We ran r²SCAN+rVV10 on Th₃Bi₂As (C2/m) and found that its bulk modulus K is 85 GPa.

We ran DFT-r2SCAN on Th₂Ir₃Al (R3̄m) and found that its bulk modulus K is 179 GPa.

When Y₂Fe₂In (Cmmm) is calculated with SevenNet-l3i5 (machine-learned potential), the bulk modulus K is 72 GPa.

We ran DFT-r2SCAN on ScHfC (Pmmn) and found that its bulk modulus K is 117 GPa.

We ran DFT-r2SCAN on HoTiFe₈Co₃ (Imm2) and found that its bulk modulus K is 153 GPa.

We ran DFT-r2SCAN on Mg4NiAu3 (P4/mmm) and found that its bulk modulus K is 94 GPa.

When FeCoPd₂P₂ (P4̄m2) is calculated with DFT-r2SCAN, the bulk modulus K is 192 GPa.

When L12 CrPd₃ is calculated with DFT-r2SCAN, the bulk modulus K is 169 GPa.

We ran DFT-PBEsol on Fe₅CoTe₆ (R3̄) (remark: doubtful) and found that its bulk modulus K is 104 GPa.

When Na3Y3HfS8 (R-3m) is calculated with DFT-r2SCAN, the bulk modulus K is 44 GPa.

We ran PBE+D3, Reuss's bound, as under hydrostatic pressure on Fe₂As (P4/nmm) and found that its bulk modulus K is 159 GPa. Experiment gives it a bulk modulus of 168.6 GPa (high-pressure synchrotron X-ray diffraction).

When Ni₂Pt₂Al (C2/m) is calculated with DFT-HSE06, the bulk modulus K is 199 GPa.